Simulation summary

Ba4Zr3S10 (I4/mmm)
functional: HSE
calculated band gap: 1.19 eV

SrBeSbH (P3m1), -1.5% uniaxial strain parallel to [0001]
functional: DD-PBE0
calculated band gap: 2.01 eV

CdHfO$_{3}$ (cadmium hafnate) (R3c)
functional: HSE
calculated band gap: 4.05 eV

ZrTiGe (P-62m), at 10 GPa
functional: vdW-DF2
calculated band gap: 0.00 eV

Ca6Sn2NF (Fm-3m)
functional: HSE
calculated band gap: 0.62 eV

La$_{8}$Ir$_{3}$PTe$_{4}$ (R-3m)
functional: r2SCAN+rVV10
calculated band gap: 0.00 eV

ordered FeGa$_{0.25}$Al$_{0.75}$ (Pmmm)
functional: r²SCAN
calculated band gap: 0.00 eV

Cs3RbMn2Br8 (P-3m1)
functional: HSE
calculated band gap: 4.79 eV

AcAlO$_{3}$ (Pm-3m)
functional: HSE
calculated band gap: 5.59 eV

AlSbSe$_{3}$ (Cmc2$_{1}$)
functional: rev-vdW-DF2
calculated band gap: 1.36 eV

Cs$_{2}$BaCd$_{2}$Se$_{4}$ (C2/m), +1.2% uniaxial strain parallel to [100]
functional: DD-RSH-CAM
calculated band gap: 3.11 eV

KCu$_{3}$S$_{2}$ (C2/m), at the r2SCAN geometry
functional: DD-RSH-CAM with spin-orbit coupling
calculated band gap: 2.02 eV
measured: band gap 1.46 eV (powder, UV-vis absorption)

SrCl$_{2}$·2H$_{2}$O (C2/c)
functional: HSE
calculated band gap: 6.69 eV

NaRhAs (P213), on the lattice of SrRhAs
functional: rMS-RPBEl
calculated band gap: 0.00 eV

Sc$_{8}$O$_{6}$N (Fm-3m)
functional: r²SCAN
calculated band gap: 0.00 eV

ErCrO3 (Pnma)
functional: HSE
remark: 4f levels left out
calculated band gap: 4.44 eV
measured: band gap 3.28 eV (powder, UV-Vis diffuse reflectance)

ordered RuI$_{1.5}$Br$_{1.5}$ (Pm)
functional: HSE
calculated band gap: 0.82 eV

KDyGe$_{2}$O$_{6}$ (C2/c)
functional: HSE
remark: 4f levels left out
calculated band gap: 5.44 eV

Ga$_{4}$AlIn$_{5}$P$_{4}$Sb$_{6}$ (Cm)
functional: GW (G₀W₀@r2SCAN)
calculated band gap: 0.69 eV

VIrGe (F-43m), in the unit cell of VCoGe
functional: LAK
calculated band gap: 0.60 eV

Cu$_{3}$VTe$_{3}$S (R3m)
functional: HSE
calculated band gap: 1.05 eV

ordered Zn$_{0.2}$Hg$_{0.8}$Se (I-4m2)
functional: PBE0+SOC
calculated band gap: 0.69 eV

CaGaB$_{3}$O$_{7}$ (Cmme)
functional: HSE
calculated band gap: 6.75 eV

LuAlBr4Cl2 (C2)
functional: HSE06+D3
calculated band gap: 5.07 eV

CsErZnTe3 (Cmcm)
functional: r2SCAN+rVV10
remark: 4f levels left out
calculated band gap: 1.71 eV
measured: band gap 2.12 eV (approximate value)

YSbCu$_{2}$Te$_{4}$ (P2/m)
functional: evGW@r2SCAN
calculated band gap: 1.58 eV

K$_{3}$CeU$_{3}$Se$_{8}$ (R-3m)
functional: HSE
calculated band gap: 0.00 eV

W4Rh (R-3m)
functional: HSE12s
calculated band gap: 0.00 eV

C$_{11}$H$_{15}$NO$_{2}$ (P2$_{1}$)
functional: HSE
calculated band gap: 4.21 eV

La$_{2}$Se$_{2}$S (Ibam)
functional: HSE
calculated band gap: 0.96 eV

KInPaCl$_{6}$ (P-31c)
functional: r2SCAN+rVV10
calculated band gap: 1.29 eV

Zn$_{5}$OSe$_{4}$ (I-4m2)
functional: HSE
calculated band gap: 2.02 eV